First-principles data

## Mg₂Zn₂S₃Te (space group No. 65)
MS-PBEl results
cell volume per atom: 19.1 A^3/atom

## LiZn₂PSe (space group No. 160)
r2SCAN+rVV10 results
cell volume per atom: 18.2 A^3/atom

## Sr4V2O4(Se2O5)(SeO3)4 (space group Fdd2)
rVV10 results
cell volume per atom: 15.1 A^3/atom
measured: volume 14.90 Å³/atom (296 K, diffraction)

## Tb4GaSbS9 (space group Aea2)
vdW-DF3-opt2 results
cell volume per atom: 21.6 A^3/atom
measured: volume 21.94 Å³/atom (293 K, diffraction)

## Rb₂Na₂IrO₄ (space group No. 14)
DFT-r2SCAN results
cell volume per atom: 16.9 A^3/atom

## ordered K₀.₇₅Li₀.₂₅Si (space group No. 62)
DFT-r2SCAN results
cell volume per atom: 28.5 A^3/atom

## Sc₄Rh₃Pt (space group No. 166)
DFT-r2SCAN results
cell volume per atom: 16.8 A^3/atom

## AgIn₂S₃Cl (space group No. 166)
DFT-r2SCAN results
cell volume per atom: 23.3 A^3/atom

## Ca₃(PO₄)₂ (space group No. 38)
DFT-r2SCAN results
cell volume per atom: 13.5 A^3/atom
measured: Ca3(PO4)2 (R-3m): volume 11.42 Å³/atom (diffraction)

## TeSe₂ (space group No. 3)
r2SCAN+rVV10 results
cell volume per atom: 29.2 A^3/atom

## SrLaAgSn (space group No. 216)
DFT-r2SCAN results
cell volume per atom: 30.3 A^3/atom

## Hf₆Zr₂N (space group No. 225)
DFT-r2SCAN results
cell volume per atom: 20.3 A^3/atom

## Ti₂Cu (space group No. 139)
DFT (LDA) results
cell volume per atom: 14.3 A^3/atom

## SrCuSBr (space group No. 129)
PET-MAD-S 1.6+D3(BJ) (machine-learned potential) results
cell volume per atom: 22.7 A^3/atom

## K₃AlF₆ (space group No. 87)
PET-MAD-S 1.6+D3(BJ) (machine-learned potential) results
cell volume per atom: 15.1 A^3/atom

## NbCo₂Al (space group No. 123)
AM05 results
cell volume per atom: 12.4 A^3/atom

## La₃BiN (space group No. 194)
r2SCAN+rVV10 results
cell volume per atom: 26.5 A^3/atom

## Ti₅Pd (space group No. 65), under uniaxial strain of +3% in the [100] direction
r2SCAN+SOC results
cell volume per atom: 16.6 A^3/atom

## wurtzite-derived orthorhombic ZnSnN₂ (space group No. 33)
DFT-r2SCAN results
cell volume per atom: 13.5 A^3/atom

## PbBiO2(NO3) (space group Cm)
r2SCAN+rVV10 results
cell volume per atom: 14.3 A^3/atom

## ZrTa₂O₇ (space group No. 46)
r2SCAN+rVV10 results
cell volume per atom: 12.2 A^3/atom

## Cs₄B₂O₅ (space group No. 8)
DFT-r2SCAN results
cell volume per atom: 22.0 A^3/atom

## LaPdZnAl₂ (space group No. 44)
DFT-r2SCAN results
cell volume per atom: 20.2 A^3/atom

## Co3RuPd2 (space group P4/mmm)
DFT-r2SCAN results
cell volume per atom: 13.0 A^3/atom

## SrSbO2Cl (space group Cmcm)
DFT (LDA) results
cell volume per atom: 17.9 A^3/atom

## HfGa₁₂ (space group No. 204)
DFT-r2SCAN results
cell volume per atom: 17.7 A^3/atom

## Cs₂CrNp₂S₆ (space group No. 12)
r2SCAN+rVV10 results
cell volume per atom: 29.2 A^3/atom

## Nb₈Cr (space group No. 139)
DFT-PBEsol results
cell volume per atom: 16.8 A^3/atom

## Zr₅MnSb₂ (space group No. 140)
DFT-r2SCAN results
cell volume per atom: 21.5 A^3/atom

## BaBiSe₂F (space group No. 129), under uniaxial strain of +1% in the [110] direction
DFT-HSE06 results
cell volume per atom: 27.3 A^3/atom

## Sc3AsS2 (space group Immm)
DFT-r2SCAN results
cell volume per atom: 18.6 A^3/atom

## SbTe₅ (space group No. 10)
r2SCAN+rVV10 results
cell volume per atom: 31.7 A^3/atom